Compound  Symmetry  Case  Functional  Result  measured
C₄H₁₆B₁₀  C2/c  -  r²SCAN+rVV10  electrons per atom (filled shells, C 2p) 3.3; band centre from the valence band top (filled shells, C 2p) -3.19 eV; electrons per atom (filled shells, H 1s) 0.9; band centre from the valence band top (filled shells, H 1s) -2.89 eV; electrons per atom (filled shells, B 2p) 2.3; band centre from the valence band top (filled shells, B 2p) -2.69 eV  -
YSc2Ni9  R-3m  -  r²SCAN  elastic constant (C11) 256 GPa; elastic constant (C12) 121 GPa; elastic constant (C13) 103 GPa; elastic constant (C33) 287 GPa; elastic constant (C44) 64.3 GPa; elastic constant (C14) 13.1 GPa  -
CoFe₄PtSi₂  P4̄m2  -  r²SCAN  field gradient Vzz (Co) -1.09 ×10²¹ V/m²; field gradient's asymmetry (Co) 0.00; quadrupole coupling size (Co) 11.1 MHz; highest NQR line (Co) 2.37 MHz  -
CdHg3Se3Te  R3m  Zn substituting for Hg, 1 in 12  r²SCAN+D4  substitution energy -1.0 eV  -
YFe4Ga8  I4/mmm  -  r²SCAN  bulk modulus 107 GPa  -
NbO₄Sc  C2/m  -  r²SCAN  quadrupole coupling size (Nb) 14.7 MHz; highest NQR line (Nb) 2.30 MHz  -
CdHgSSe  Ima2  (001) biaxial strain, ε∥ = +3%, ε⊥ = 0  r²SCAN  energy relative to the unstrained cell 15.78 meV/atom; mean in-plane stress, positive in tension 3.027 GPa  -
Ni₂Sc  Fd3̄m  -  LAK  lattice constant a 6.948 Å  a = 6.926 Å (diffraction)